Computed values

Q: What does r²SCAN give for FeGa$_3$Ge$_2$Y$_3$ (No. 189)?
A: The net moment is 0.00 μB per atom.

Task: estimate the r2SCAN+U+rVV10 result for TlCr2Br6 (P-31m).
Answer: resistivity times mean free path along worst axis 205 ×10⁻¹⁶ Ω m² and spin polarisation of current 100 %

Experimentally, AsSe (P21/c) has a highest zone-centre phonon of 253 cm⁻¹ (far-infrared spectrum).
Q: What does r2SCAN+rVV10 give for AsSe (P-3m1) (remark: has imaginary modes; without LO-TO splitting)?
A: The top optical phonon is 284 cm⁻¹.

Task: estimate the r²SCAN result for Be2Si2As3P (C2) (at 600 K).
Answer: cubic forces at classical thermal displacements percent of harmonic 21, four phonon percent of heat carrying phonons scattering 15 and tunnelling percent of conductivity 0.00